Calculated properties

* AuAgLa (space group Immm): r2SCAN cell volume per atom 24.4 Å3/atom
* EuK2I4 (space group Pbam): r2SCAN+rVV10 cell volume per atom 43.5 Å3/atom
* CoRbBr4 (space group I41/amd): r2SCAN+U+rVV10 shifted to the HSE06 gap calculated offset of the absorption onset above the band gap 0.01 eV, lowest photon energy with direct absorption coefficient α_dir ≥ 10 μm⁻¹ 2.26 eV, direct absorption coefficient at 589 nm 0.00 per μm, ideal solar cell efficiency η (thickness L = 0.5 μm, direct absorption) 17.1 %
* InAgAuCa (space group F-43m): r2SCAN N(E) within ~0.2 eV of EF 0.387 states/eV per atom, mean Fermi velocity ⟨vF⟩ 9.076 10⁵ m/s
* BaSr2(PO4)2 (space group R-3m): HSE06 calculated band gap 7.33 eV
* Al2CoFe4 (space group R-3m): r2SCAN magnetic moment 1.54 μB/atom
* UPb2Rb2Se6 (space group C2/m): r2SCAN+SOC r²SCAN bandgap including SOC 0.67 eV
* Zr6C2N (space group P-31m): r2SCAN hydrostatic bulk modulus 131 GPa
* Au2BaSiS4 (space group I222), absolute temperature 300 K: r2SCAN+rVV10 3rd-order/2nd-order force ratio in percent for thermal displacements with classical statistics 19, percentage contribution of four-phonon processes to the scattering of heat-carrying phonons 13, percent of lattice heat conduction due to interband phonon tunneling 4
* FrIO3 (space group R3m): r2SCAN+SOC energy separation of the spin-split valence bands 20 meV, valence-band linear Rashba/Dresselhaus spin-splitting coefficient 0.25 eV Å, energy separation of the spin-split conduction bands 43 meV, CB spin-splitting coefficient α 0.50 eV Å
* Sn(100)/Ta2Ni(101) interface: r2SCAN+rVV10 separation work 3.14 J m⁻², shortest nearest-neighbour distance across the interface 2.52 angstrom, work function of Sn minus that of Ta2Ni -0.484 eV
* BaPd2Ga5 (space group Immm): r2SCAN unscreened plasma energy of the conduction electrons 4.92 eV, minimum unscreened plasma energy over polarizations 4.08 eV, lowest plasmon energy ħω_pl 12.47 eV, Q_LSP (−ε′/ε″) at 633 nm 0.51, total solar absorptance of an opaque surface 33 %, visible transmittance T_vis at a film thickness of 10 nm 24 %
* ScSrLiS3 (space group P21/m): r2SCAN Sc 3d electron count per atom (filled states) 1.6, S 3p electron count per atom (filled states) 5.1, mean energy of the filled sulfur 3p states measured from the valence band edge -1.87 eV
* Al3Au5 (space group Cmmm), constrained to the Pt5Al3 lattice: HSE06 calculated band gap 0.00 eV
* SnTiSc2O7 (space group Cm): HSE06 calculated minimum direct band gap 6.032 eV
* La4As2O3S6 (space group Iba2), (100) surface, ending in As (out of AsS) over S, S, S (out of AsS) and La, from the bulk band edges: r2SCAN VBM depth below vacuum 5.13 eV
* PuRbBrCl3 (space group C2/m): r2SCAN+U magnetic moment at the Pu site 4.71 μ_B
* Ni2HTeO6 (space group P1): r2SCAN+U ⟨V_Bader⟩(Ni) 8.4 Å³, ⟨V_Bader⟩(H) 2.3 Å³, ⟨V_Bader⟩(Te) 8.7 Å³, ⟨V_Bader⟩(O) 12.7 Å³
* In2ZnGeO6 (space group R3): PBEsol static k value 15.9
* C (space group C2/m): mBJ orientationally averaged effective hole mass (harmonic average) 0.537 m_0; vs lab value: C (diamond, Fd-3m): hole mass = 0.75 m_e (298 K)
* NaBrO4·H2O (space group C2/c): r2SCAN shifted to the HSE06 gap index of refraction at 46° to the a-axis for a wavelength of 589 nm 1.58, real part of the refractive index for E ∥ b at 589 nm 1.60, n(589 nm) at 24° from c 1.60
* KH3Se2O6 (space group Pbcn), based on the r²SCAN-rVV10 crystal structure: G₀W₀@r2SCAN calculated Eg^dir 7.63 eV; vs lab value: optical gap = 4.9 eV (single crystal, 298 K, approximate value, optical absorption edge)
* WSrON2 (space group P1): HSE06+SOC S (undoped, τ ∝ 1/DOS, 900 K) -504 μV/K
* Gd3Si6N11 (space group P4bm), (101) surface: r2SCAN γ_surf 2.21 J m⁻²
* Ge3Si13 (space group P1), holes: r2SCAN+SOC (remark: The undoped crystal's own electrons and holes change the coefficient by 10 μV/K or more up to 10¹⁹ per cm³ at 900 K, and the second set's often at heavier doping and lower temperature too. Those values hang on the gap, and on giving electrons and holes the same relaxation time. r2SCAN usually makes a gap too narrow. HSE06 gives these bands a gap of 1.06 eV) Seebeck coefficient S at T = 300 K and doping concentration 1e+18 cm⁻³ 480 μV/K, Seebeck coefficient S at T = 300 K and doping concentration 1e+19 cm⁻³ 290 μV/K, Seebeck coefficient S at T = 300 K and doping concentration 1e+20 cm⁻³ 130 μV/K, Seebeck coefficient S at T = 300 K and doping concentration 1e+21 cm⁻³ 30 μV/K
* monoclinic ScSr2SbO6, vacant strontium site: r2SCAN with HSE06 band edges unpaired electron number in the q = -1 state 1, unpaired electron number in the q = -2 state 0.00
* Hf4NbN4 (space group I4/m): r2SCAN cell volume per atom 12.6 Å3/atom
* C3S8 (space group P-1), at 3 GPa: rVV10 cell volume per atom 18.1 Å3/atom; vs lab value: C3S8 (P-1) at ambient pressure: volume = 20.98 Å³/atom (diffraction)
* wurtzite CdTe (space group P63mc), +1% biaxial strain in the (11-20) plane: SevenNet-l3i5 (machine-learned potential) (remark: without LO-TO splitting) maximum zone-center phonon frequency (no LO-TO splitting) 129 cm⁻¹; vs lab value: unstrained CdTe (F-43m): highest zone-centre phonon = 141 cm⁻¹ (Raman scattering)
* CaGeS2 (space group Pmc21): r2SCAN (remark: signs depend on the cell's orientation) linear electro-optic coefficient r33 7.66 pm/V, linear electro-optic coefficient r51 4.51 pm/V, linear electro-optic coefficient r23 4.09 pm/V, linear electro-optic coefficient r42 1.24 pm/V, linear electro-optic coefficient r13 0.27 pm/V
* Ta2NbWS8 (space group P3m1), Sc substituting for Ta (site 2 of 2), 1 in 6: HSE06 N(E) within ~0.4 eV of EF 0.403 states/eV per atom
* Ba2Zn(BO3)2 (space group R-3m): r2SCAN unsigned quadrupole coupling constant (QCC) of Zn 1.98 MHz, highest Zn NQR frequency 0.594 MHz, boron electric field gradient (Vzz) 2.60 ×10²¹ V/m², EFG asymmetry (B) 0.00, unsigned quadrupole coupling constant (QCC) of B 2.55 MHz, highest B NQR frequency 1.28 MHz